Simulation summary

Formula	Symmetry	System	Functional	Remark	Result	measured
HBrO	No. 62	-	optB86b-vdW	-	density ρ 2.88 g/cm3; energy above the lowest-energy combination of other phases 93 meV per atom	-
ordered In0.25Al0.75As	No. 215	-	r2SCAN meta-GGA	-	cell volume per atom 24.1 Å^3/atom	-
Li4ZrTiO6	C2	-	DD-r²SCANH with spin-orbit coupling	-	computed band gap Eg 6.13 eV	-
rorisite (CaFCl)	-	+3% biaxial strain in the (001) plane	r2SCAN meta-GGA	-	total energy per atom referenced to zero strain 6.912 meV per atom; mean in-plane stress (negative in compression) 2.232 GPa	-
Cs3ZnAlO4	No. 5	-	r2SCAN meta-GGA	-	magnetic moment per atom 0.00 Bohr magnetons per atom	-
C15 ScIr2	Fd-3m	-	r2SCAN meta-GGA	-	cell volume per atom 16.6 Å^3/atom	volume 16.53 Å³/atom (diffraction)
Tl2Te3	C2/c	gap: own, wavelength: 589, thickness: 500	r²SCAN+rVV10	-	computed absorption onset offset E_onset − Eg 0.22 eV; computed Kane energy EP of the lowest direct interband transition 2.50 eV; polarization anisotropy of the absorption onset 0.37 eV; absorption coefficient at 589 nm 67.27 per μm; theoretical maximum solar cell efficiency for a film 500 nm thick 19.2 %; n(589 nm) 4.59	-
Mn2FeMoO6	No. 1	-	r²SCAN+U	-	magnetic moment per atom 0.00 Bohr magnetons per atom	-
BaRhN	No. 123	wavelength: 633, thickness: 10	r²SCAN+D3	-	CIELAB chroma C*ab 4; solar absorptance of a flat surface 51 %; T_vis (10 nm film) 60 %; spectral bandwidth of optical hyperbolicity 0.93 eV	-
RbSrHfF7	Cmcm	-	r2SCAN meta-GGA	-	cell volume per atom 17.9 Å^3/atom	-
Ni2MoGa	I4/mmm	-	DFT (PBE)	-	bulk modulus 197 GPa	-
Ge5Sb2Te5	No. 8	-	r²SCAN+D4	-	magnetic moment per atom 0.00 Bohr magnetons per atom	-
hcp Cd	P63/mmc	-	r2SCAN meta-GGA	-	in-plane ρλ product 12.49 10⁻¹⁶ Ω m²; c-axis resistivity–mean free path product 12.45 10⁻¹⁶ Ω m²	-
L21 HfPd2Al	-	-	PET-OMAD-S (machine-learned potential)	without LO-TO splitting	highest-frequency Γ mode without LO–TO splitting 239 cm⁻¹	-
NaSbO2(OH)2	No. 30	-	r²SCAN+rVV10	-	bulk modulus 89 GPa	-
BaCu4As2	R-3m	-	r2SCAN meta-GGA	-	density ρ 7.18 g/cm3; E_coh per atom 3.73 eV per atom; density of states at the Fermi level 0.223 per eV per atom	-